First-principles data

Task: estimate the r2SCAN+rVV10 result for CuF2·2H2O in C2/m, No. 12.
Answer: stiffness matrix element C46 15.5 GPa

Task: estimate the r²SCAN result for KPrF4 in Pnma, No. 62.
Answer: position of the strongest infrared absorption band 214 cm⁻¹, integrated intensity of the strongest infrared absorption band 295 km/mol, total infrared absorption intensity 1377 km/mol and highest LO frequency of the IR-active modes 428 cm⁻¹

Task: estimate the r²SCAN result for LaPd3Au2 in P6/mmm, No. 191.
Answer: absorption cross section per unit volume of a small sphere in water from 400 to 700 nm 18 μm²/μm³ and absorption cross section per unit volume of a small sphere in water from 700 to 1350 nm 4.0 μm²/μm³

Q: What does r²SCAN give for La6CmO12 in R-3, No. 148?
A: The Bader volume averaged over La sites is 19.0 Å3, the average QTAIM atomic volume of Cm is 14.3 Å3 and the Bader volume averaged over O sites is 15.6 Å3.

Task: estimate the r²SCAN result for Y4Rh3Cu in P4/mmm, No. 123.
Answer: principal EFG component V_zz at the Y site 1.72 ×10²¹ V/m², Y-site field-gradient asymmetry parameter 0.61, principal EFG component V_zz at the Cu site 0.26 ×10²¹ V/m², Cu-site field-gradient asymmetry parameter 0.00, size of the Cu NMR quadrupolar coupling C_Q 1.36 MHz and highest-frequency Cu NQR line 0.682 MHz

Task: estimate the r2SCAN+rVV10 shifted to the HSE06 gap result for C19H17ClO2 in P-1, No. 2.
Answer: refractive index extrapolated to infinite wavelength 1.76, electronic part of the relative permittivity (ε_el) 3.08, optical constant n at 589 nm 1.80, long-wavelength Δn 0.215, birefringence at a wavelength of 589 nm 0.251 and V-number 24

Task: estimate the r²SCAN result for InIrSe3 in R-3, No. 148.
Answer: bandgap (r2SCAN, SOC not included) 0.73 eV

Task: estimate the r²SCAN result for SrCaPb2O6 in Pmc21, No. 26 (cell parameters taken from SrCaTi2O6).
Answer: lowest optical phonon frequency at Γ (imaginary shown as negative) 58.39 cm⁻¹, average high-frequency dielectric constant 4.623 and zero-frequency electronic refractive index (directional average) 2.150

Task: estimate the GGA-PBEsol result for LiMg2GaS4 in I-42m, No. 121.
Answer: directionally averaged hole effective mass (harmonic mean) 0.702 m_e, G_VRH 19.20 GPa, Hill-averaged Young's modulus 51.20 GPa, elastic constant C11 66.81 GPa and elastic constant C12 39.69 GPa

Q: What does r2SCAN+rVV10 give for C6H5O4N3 in P21/c, No. 14?
A: The modulus of rigidity (G) is 8 GPa and the modulus of elasticity in tension is 21 GPa.

Q: What does r2SCAN+U give for LaYTi2O6 in Pmc21, No. 26?
A: The electron effective mass along [001] is 1.7 m_e and the conduction-band effective mass along b is 1.9 m_e.

Q: What does r2SCAN+rVV10 give for P4Se5 in P21, No. 4?
A: The modulus of rigidity (G) is 5 GPa and the modulus of elasticity in tension is 13 GPa.

Q: What does r2SCAN+rVV10 give for CdInSbS in R3m, No. 160?
A: The volume is 30.0 A^3/atom.

Q: What does r²SCAN give for CuP2(100) in P21/c, No. 14?
A: The specific surface energy is 0.51 J/m^2.

Q: What does r²SCAN give for HfCu4Be in R3m, No. 160?
A: The ε_2^inter(0.5 eV) is 1.3, the ε_2^inter(0.75 eV) is 16, the ε_2^inter(1 eV) is 48, the ε_2^inter(1.25 eV) is 73, the ε_2^inter(1.5 eV) is 60 and the ε_2^inter(2 eV) is 28.

Q: What does r²SCAN give for Ti6CrIr5 in Cmmm, No. 65?
A: The stiffness matrix element C11 is 355 GPa, the stiffness matrix element C12 is 182 GPa, the stiffness matrix element C13 is 187 GPa, the stiffness matrix element C22 is 358 GPa, the stiffness matrix element C23 is 182 GPa and the stiffness matrix element C33 is 307 GPa.

Q: What does r²SCAN give for Li2Al(CO3)(PO4) in P21/m, No. 11?
A: The electron effective mass m* is 22.00 m_e.

Task: estimate the r²SCAN result for Pt3Au in Pm-3m, No. 221.
Answer: Drude plasma frequency 6.89 eV, rms electron group velocity at E_F 5.58 ×10⁵ m/s and ρλ 6.45 ×10⁻¹⁶ Ω m²

Q: What does r²SCAN give for P on the S site (P_S) (site 3 of 3) in Sc2Ge3S3Te3 in R3m, No. 160 (16.7% P substitution)?
A: The N(E) within ~0.4 eV of E_F is 0.263 states/eV per atom.

Q: What does HSE give for Ba2CuFeO3S in P4/nmm, No. 129 ((100) biaxial strain, ε = -1.2%)?
A: The magnetic moment per atom is 0.62 μ_B/atom.

Task: estimate the r2SCAN+rVV10 result for La6SiSe2S3 in C2/m, No. 12.
Answer: reflectivity at 450 nm 22 %, reflectivity at 550 nm 24 %, reflectivity at 633 nm 30 % and reflectivity at 650 nm 31 %

Task: estimate the r²SCAN result for Li on Ga's site next to Zn on Ga's site in wurtzite GaN in P63mc (remark: the host may rearrange around Li_Ga–Zn_Ga(+1); a lower state of Li_Ga–Zn_Ga(+1) may be missing; the host may rearrange around Li_Ga–Zn_Ga(0)).
Answer: (1+/0) CTL above the VBM -0.11 eV

Q: What does HSE give for PdCu4 in I4/m, No. 87 (uniaxial strain ε = +1.5% along [001])?
A: The volume is 12.7 A^3/atom.
As measured, unstrained PdCu4 (P42/m) has a volume of 12.44 Å³/atom (diffraction).

Task: estimate the r2SCAN+rVV10 result for C2H6N4S2 in C2/c, No. 15.
Answer: formation energy per atom -0.13 eV per atom